According to HSE06, strontium arsenide (P-3m1, #164) has a calculated smallest direct gap of 1.420 eV.

According to HSE06, barium dititanate (C2/m, #12) has a calculated smallest direct gap of 3.865 eV.

According to HSE06, K1 Na2 O4 V1 (I-42m, #121) has a calculated smallest direct gap of 5.664 eV.

According to HSE06, Mg3 Pb3 Se5 Te1 (P3m1, #156) has a calculated smallest direct gap of 1.899 eV and a hole mass (harmonic mean over directions) of 0.938 m_e.

At the HSE06+D3(BJ) level, C18H14N2O2Te2 (P21/c, #14) shows a calculated smallest direct gap of 2.337 eV.

Experimentally, unstrained CdSe (hexagonal, P63mc) has a band gap of 1.8 eV. At the r2SCAN level, wurtzite CdSe (P63mc) (-0.75% uniaxial strain along [11-20]) shows a calculated smallest direct gap of 1.082 eV.

According to HSE06, Ge4 S3 Sn1 Te2 (R3m, #160) ((0001)-plane biaxial strain: +2.4%) has a calculated smallest direct gap of 0.874 eV.

According to r2SCAN, pyrochlore lutetium titanate (Fd-3m, #227) (pressurized to 6 GPa) has a calculated smallest direct gap of 3.137 eV.

According to r2SCAN, InGa3P4 (R3m) has a calculated smallest direct gap of 1.453 eV.

According to PBEsol, Hf2N2O (I4/mmm) has a calculated smallest direct gap of 2.154 eV.

According to HSE06, Ba1 Br1 Te1 (Immm, #71) has a calculated smallest direct gap of 1.698 eV.

According to HSE06, Hg4 S3 Se3 Zn2 (P1, #1) (lattice parameters set to Cd2Hg4Se3S3 values) has a calculated smallest direct gap of 0.655 eV.

According to PBEsol, Be5Pt (F-43m) (-3.6% biaxial strain in the (001) plane) (remark: doubtful: the gap is so narrow that the bands may be crossed or inverted) has a calculated smallest direct gap of 0.699 eV.

At the TM level, Mg2 N3 P1 (Cmc21, #36) ((100)-plane biaxial strain: -2%) shows a calculated smallest direct gap of 4.399 eV.

According to HSE06, In2 Mg1 Se6 Zn2 (P1, #1) ((100)-plane biaxial strain: -1%) has a calculated smallest direct gap of 1.929 eV, an energy relative to the unstrained cell of 1.136 meV/atom and a mean in-plane stress, positive in tension of -0.689 GPa.

According to rSCAN, the (001) face of Ca1 Mg1 S2 (Cmcm, #63) (10.9 Å thick film) has a calculated smallest direct gap of 3.728 eV.

At the HSE06 level, Al4 As5 P3 Sb4 (Cm, #8) shows a calculated smallest direct gap of 0.969 eV.

According to HSE06, Ag2 O4 Si1 Zn1 (Pc, #7) ((001)-plane biaxial strain: -1.5%) has a calculated smallest direct gap of 2.364 eV, an energy relative to the unstrained cell of 2.052 meV/atom and a mean in-plane stress, positive in tension of -1.620 GPa.

At the mBEEF level, C6H28N6S6Pb2 (P-1) shows a calculated smallest direct gap of 2.105 eV.

According to vdW-DF-cx, Al2 In1 N5 Sc2 (C2/m, #12) has a calculated smallest direct gap of 1.974 eV.

According to r2SCAN+D3(BJ)-ATM, Cd3 In2 O6 (R3m, #160) has a calculated smallest direct gap of 0.458 eV.

At the r2SCAN+rVV10 level, Ga1 La1 O2 S1 (P4mm, #99) shows a calculated smallest direct gap of 1.859 eV.

According to HSE06, CaMn2O5 (Pmmn) (+3% uniaxial strain along [001]) has a calculated smallest direct gap of 2.231 eV and a largest spin moment on one atom of 2.830 μB.

According to PBEsol, Al1 B1 N2 (Pmc21, #26) (pressurized to 2 GPa) has a calculated smallest direct gap of 4.578 eV.

At the HSE06 level, C40 molybdenum disilicide (uniaxially strained by -1.5% along [0001]) shows a calculated smallest direct gap of 1.057 eV, an energy relative to the unstrained cell of 3.832 meV/atom and a uniaxial stress, positive in tension of -6.247 GPa.

At the r2SCAN level, C2 Cd1 N2 Se2 (C2/c, #15) shows a calculated smallest direct gap of 2.791 eV.

At the HLE17 level, AlSiS (R-3m) (+1.5% biaxial strain in the (0001) plane, other dimensions held) shows a calculated smallest direct gap of 2.104 eV.

At the RS-DDH level, C2H9N4O4P (Cc, #9) shows a calculated smallest direct gap of 8.633 eV.

In the lab, Cu1 P1 S3 (P42/mnm) at ambient pressure shows a band gap of 2.2 eV (298 K, UV-vis diffuse reflectance). At the DD-RSH-CAM level, Cu1 P1 S3 (P42/mnm, #136) (pressurized to 6 GPa) shows a calculated smallest direct gap of 2.601 eV.

According to HISS, the (11-20) surface of ZnInPS (R3m) (16.0 Å film) has a calculated smallest direct gap of 2.510 eV.

When unstrained CaAl2S4 (Fddd) is measured, the band gap is 4.83 eV (single crystal, 13 K, optical absorption). According to HSE06, calcium thioaluminate (I422, #97) (uniaxially strained by +0.8% along [100]) has a calculated smallest direct gap of 4.776 eV.

At the optB88-vdW level, an ultrathin sheet of As1 S2 (C2, #5) (layer count 3) shows a calculated smallest direct gap of 2.179 eV.